* orthorhombic RhPO4 (Imma): r2SCAN incompressibility 125 GPa
* tetragonal Sc9MgIn2 (P4/mmm): r2SCAN enthalpy of formation -0.23 eV atom⁻¹
* tetragonal Ti2Bi (I4/mmm): PET-MAD-S 1.6 (machine-learned potential) lowest Γ-point phonon frequency excluding acoustic modes (imaginary reported as negative) 57.49 cm⁻¹
* monoclinic Cu(O2)F3 (P2/m): r2SCAN+rVV10 bulk modulus divided by modulus of rigidity 1.70, vl 4.42 km s⁻¹, transverse acoustic velocity 2.53 km s⁻¹, Debye-averaged speed of sound 2.82 km s⁻¹, Debye temperature θD 366 K, minimum phonon thermal conductivity 1.0 W m-1 K-1
* orthorhombic CFN (Imm2): rev-vdW-DF2 computed Eg (direct) 5.902 eV
* triclinic C14H8Cl3N3O5Pb (P-1): r2SCAN+rVV10 Cl 3p electron count per atom (filled states) 5.0, mean energy of the filled chlorine 3p states measured from the valence band edge -3.06 eV
* orthorhombic HfZrSb(0 0 1) surface (Pnma): r2SCAN E_vac − EF 3.93 eV
* monoclinic Cs6AgBr5 (C2/m): r2SCAN+rVV10 valence-band separation Ev1 − Ev2 2.16 eV
* tetragonal La2Ag3In4Al (P-4m2): r2SCAN atomic volume 24.3 A^3/atom
* fcc Pd: vdW-DF2 cell length a 4.088 Å; vs experiment: a = 3.891 Å
* La4MgZn2 (R-3m): r2SCAN wavelength of the dip in R(λ) 690 nm, reflectivity at the dip wavelength 56 %
* orthorhombic SrAgZn2Sn (Imm2): N12 computed E_gap 0.00 eV
* monoclinic Ca2ScTcO6 (P21/c): HSE06 computed E_gap 1.30 eV
* tetragonal ordered Mg0.5Hg0.5SiP2 (I-4), point defect Ag_i: r2SCAN, against HSE06's band edges donor CTL below the CB minimum 0.21 eV, acceptor level above the VBM 1.99 eV, ionisation energy of the defect's deepest level with respect to the closer band edge 0.21 eV
* tetragonal Ni4AgZn5 (P4/mmm): r2SCAN Vzz at the Ag nucleus 4.58 ×10²¹ V/m², Ag quadrupolar asymmetry parameter ηQ 0.00
* rhombohedral RhIrPt2 (R3m): r2SCAN DOS(EF) 1.44 per eV per atom